Computed values

| Compound | Space group | System | Functional | Remark | Magnetic moment [μB per atom] | lab value |
|---|---|---|---|---|---|---|
| YTiAu2Ge2 | P3m1, No. 156 | - | HSE | doubtful: the k-mesh, or the interpolation on it, may be too coarse | 0.18 | - |
| PtNi4 | I4/m, No. 87 | +2.4% biaxial strain in (001), no Poisson relaxation | LDA | - | 0.58 | - |
| TiVO3 | Pm-3m, No. 221 | - | GGA-PBEsol | not the ground state | 0.60 | - |
| SrMgSiO4 | Pnma | - | r²SCAN | - | 0.00 | - |
| CoMnSeO6 | C2/c, No. 15 | - | r2SCAN+U | - | 0.44 | - |
| Eu2H3Cl | P-3m1, No. 164 | - | r²SCAN | - | 2.33 | - |
| NaCaMgFeSi4O12 | C2, No. 5 | - | r2SCAN+U | - | 0.00 | - |
| fluorite NpO2 | - | - | r2SCAN+U | - | 1.00 | - |
| CoPtO3 | Cmmm | - | GGA-PBEsol | - | 0.36 | - |
| C14H20CoSi2 | P21 | - | r2SCAN+rVV10 | - | 0.03 | - |
| GdPdCd | P-62m, No. 189 | - | r²SCAN | - | 2.50 | net moment = 2.43 μB/atom (give or take 0.1, in a field of 5 T, at 4.2 K, by magnetisation measurements) |
| Nd3Ni13B2 | P6/mmm, No. 191 | - | HSE | in its own antiferromagnetic order; 4f moments left out | 0.00 | Nd3Ni13B2 (phase not stated): saturation moment per atom = 0.381 μB (4.2 K, at 9 T) |
| Co4Pt5Cd | P4/mmm, No. 123 | - | LDA | - | 0.86 | - |
| SmCo4B | P6/mmm, No. 191 | - | r²SCAN | 4f moments left out; the magnetic order is undecided | 0.73 | saturation moment per atom = 0.527 μB |
| CeBi2MnO6 | R3, No. 146 | - | r2SCAN+U | - | 0.50 | - |
| NaAgAl2F8 | Amm2, No. 38 | - | HSE | - | 0.00 | - |
| HfFeSi | Pnma, No. 62 | - | r²SCAN | - | 0.67 | - |
| Nb3VTe8 | P-6m2, No. 187 | - | r2SCAN+rVV10 | - | 0.30 | - |
| BaFe2Si | P63/mmc | - | r²SCAN | - | 1.06 | - |
| Y2PtSi2 | C2/m | - | r²SCAN | - | 0.10 | - |
| Cu5FeSc2Ga4O13 | P-6m2, No. 187 | - | r2SCAN+U | - | 0.00 | - |
| MgZnIn2N2S2 | Pca21 | - | r²SCAN | - | 0.00 | - |
| YCo2In5 | Immm, No. 71 | - | r²SCAN | - | 0.00 | - |
| BeZn2GeP2Se2 | P-4m2, No. 115 | - | r²SCAN | - | 0.00 | - |
| Sr11Bi10 | I4/mmm, No. 139 | - | r2SCAN+rVV10 | - | 0.04 | - |
| RbZnVF6 | Imma, No. 74 | - | r2SCAN+U | - | 0.00 | - |
| BaCaMg | Imma, No. 74 | - | r²SCAN | - | 0.00 | - |
| BaFe3O4 | Cmmm | - | GGA-PBEsol | doubtful | 1.01 | - |
| NiAuF6 | R-3 | - | r2SCAN+U | - | 0.12 | - |
| Li2FeCrO4 | P-1, No. 2 | - | r2SCAN+U | - | 0.25 | - |
| Ba2ZnPaS5 | Cmc2_1, No. 36 | - | r2SCAN+rVV10 | - | 0.00 | - |
| Pr3Pt4 | R-3, No. 148 | - | r²SCAN | 4f moments left out | 0.00 | - |